The first ionization energy of silver (Ag) is 7.58 eV.

The element cadmium (Cd) has a first ionization energy of 8.99 eV.